DFT results

TbIr2Si2 (P4/nmm)
functional: r2SCAN
volume: 16.6 Å³/atom
observed: TbIr2Si2 (I4/mmm): volume 16.22 Å³/atom (diffraction)

double perovskite TaScBa₂O₆ (Fm3̄m, #225)
functional: r2SCAN
volume: 14.0 Å³/atom

magnesium bromide (MgBr₂) (I4̄2d, #122)
functional: PET-OMat-S (machine-learned potential)
volume: 37.8 Å³/atom

Co₄NdB (P6/mmm, #191)
functional: r2SCAN
volume: 12.8 Å³/atom
observed: volume 12.84 Å³/atom (diffraction)

Ag₄Cu₂La₃ (C2/m, #12)
functional: r2SCAN
volume: 23.5 Å³/atom

PtRh₂Ni (P4/mmm, #123)
functional: r2SCAN
volume: 13.5 Å³/atom

strontium hexaboride (SrB₆) (Pm3̄m, #221)
functional: PET-OMat-S (machine-learned potential)
volume: 10.5 Å³/atom

NbAuS₃ (Cmcm, #63)
functional: r2SCAN
volume: 18.7 Å³/atom

ScAg₆F₁₂ (R3̄, #148)
functional: r2SCAN
volume: 14.7 Å³/atom

Ga₃CdRh₂ (Fmmm, #69)
functional: r2SCAN
volume: 17.9 Å³/atom

ordered In₀.₈₇₅Ga₀.₁₂₅Te₀.₃₇₅Se₀.₆₂₅ (P3m1, #156), P = 3 GPa
functional: rev-vdW-DF2
volume: 28.9 Å³/atom

Al₈Au₃Ni (Pm3̄m, #221)
functional: LDA
volume: 16.9 Å³/atom

Ag₂SbTe₃ (Immm, #71)
functional: r2SCAN+rVV10
volume: 26.4 Å³/atom

NiPtMo₂ (Cmmm, #65)
functional: LDA
volume: 13.7 Å³/atom

LaYMg (I4mm)
functional: r2SCAN
volume: 31.9 Å³/atom

Bi₅Au₂Ca₄ (P2/m, #10)
functional: r2SCAN+rVV10
volume: 27.9 Å³/atom